Task: estimate the r2SCAN meta-GGA result for VPb2Br6 (space group C2/m, #12).
Answer: theoretical Eg 1.5 eV

Q: What does r2SCAN meta-GGA give for Sr2Nb5O9 (space group P4/mmm)?
A: The theoretical Eg is 0.0 eV.

Q: What does HSE06 hybrid DFT give for cobalt hexafluorozirconate (CoZrF6) (space group R-3, #148)?
A: The theoretical Eg is 5.1 eV.

Task: estimate the r2SCAN+D4 result for Hf2SeBr2 (space group P63/mmc, #194) (remark: without spin-orbit coupling).
Answer: theoretical Eg 0.0 eV

Q: What does HSE06 hybrid DFT give for Bi2In2Se5 (space group P-3m1, #164)?
A: The theoretical Eg is 0.0 eV.

Task: estimate the HSE06 hybrid DFT result for the random-alloy phase of Ni0.75Cu0.25Nb2O6 (space group Pbcn, #60).
Answer: theoretical Eg 3.5 eV

Task: estimate the DD-r2SCANH result for Sr2SnO4 (space group P21/m) (on the lattice of Sr2GeO4).
Answer: theoretical Eg 5.9 eV
As measured, unstrained Sr2SnO4 (Cmce) has an optical gap of 4.6 eV (roughly, at an unstated temperature, by optical absorption).

Q: What does HSE06 hybrid DFT give for Cu2ZnSiSe2S2 (space group C2, #5)?
A: The theoretical Eg is 2.1 eV.

Q: What does HSE06 hybrid DFT give for Fr3CoBr5 (space group I4/mcm, #140)?
A: The theoretical Eg is 4.1 eV.

Q: What does HSE06+D3 give for NaLuS2 (space group R-3m)?
A: The theoretical Eg is 3.1 eV.

Q: What does HSE06 hybrid DFT give for CrGaF6 (space group R-3, #148) (constrained to the CrAlF6 lattice)?
A: The theoretical Eg is 5.4 eV.

Task: estimate the MGGAC result for Li3NbSeTe3 (space group R3m, #160).
Answer: theoretical Eg 2.0 eV

Q: What does r2SCAN+rVV10 give for Ag7MnGaSn3Te4Se8 (space group P1, #1)?
A: The theoretical Eg is 0.5 eV.

Task: estimate the DFT-LDA result for YPd2Bi (space group Pm-3m, #221).
Answer: theoretical Eg 0.0 eV

Q: What does HSE06 hybrid DFT give for Sr2TbRuO6 (space group P21/c) (remark: 4f levels left out)?
A: The theoretical Eg is 2.4 eV.

Q: What does HSE06 hybrid DFT give for CdV2(P2O7)2 (space group P-1, #2)?
A: The theoretical Eg is 3.1 eV.

Q: What does HSE06 hybrid DFT give for Rb2CaVCl6 (space group Fm-3m, #225)?
A: The theoretical Eg is 4.3 eV.

Task: estimate the r2SCAN meta-GGA result for Ca8Pt2Au (space group Cm, #8).
Answer: theoretical Eg 0.0 eV

Q: What does HSE06 hybrid DFT give for Sr2PbSe3 (space group Immm, #71)?
A: The theoretical Eg is 2.6 eV.

Task: estimate the HSE06 hybrid DFT result for HfRh2Ni (space group P4/mmm, #123).
Answer: theoretical Eg 0.0 eV

Q: What does PBEsol+DMFT give for B20 manganese monogermanide (at p = 5 GPa)?
A: The theoretical Eg is 0.0 eV.
In the lab, MnGe (P213) at ambient pressure shows a band gap of 0 eV (a metal, no gap).

Q: What does HSE06 hybrid DFT give for MgInGaTe2S2 (space group P1, #1)?
A: The theoretical Eg is 2.3 eV.

Task: estimate the r2SCAN meta-GGA result for SrVO3 (space group R-3m).
Answer: theoretical Eg 0.0 eV

Task: estimate the r2SCAN0 result for Cu2HgGeS2Se2 (space group C2, #5).
Answer: theoretical Eg 1.7 eV

Q: What does HSE06 hybrid DFT give for Sc2Hg3Sb4 (space group P-43m, #215) (uniaxially strained by +2.4% along [110])?
A: The theoretical Eg is 0.9 eV.

Task: estimate the r2SCAN+rVV10 result for Cs4Rb3AgCl8 (space group C2/m, #12).
Answer: theoretical Eg 3.6 eV

Q: What does HSE06 hybrid DFT give for ScBi2Sb (space group Cmc21)?
A: The theoretical Eg is 0.0 eV.

Q: What does HISS give for TiGeSi (space group C2/c, #15)?
A: The theoretical Eg is 0.0 eV.

Task: estimate the TPSS result for omega-phase titanium (uniaxially strained by +0.5% along [0001]).
Answer: theoretical Eg 0.0 eV
Measurements on unstrained Ti (P63/mmc) find a band gap of 0 eV (a metal, no gap).

Task: estimate the DFT (PBEsol) result for RuCuF6 (space group P-31c, #163) (constrained to the RuAgF6 lattice) (remark: doubtful: the gap is so narrow that the bands may be crossed or inverted).
Answer: theoretical Eg 0.1 eV

Q: What does HSE06 hybrid DFT give for ordered Ga0.8Al0.2N (space group I-4, #82)?
A: The theoretical Eg is 3.5 eV.
In experiments on Ga0.8Al0.2N (alloy, P63mc), the band gap is 3.81 eV (film, photoluminescence peak).

Q: What does HSE06 hybrid DFT give for Mg2Cd2ZnTe5 (space group Imm2)?
A: The theoretical Eg is 2.2 eV.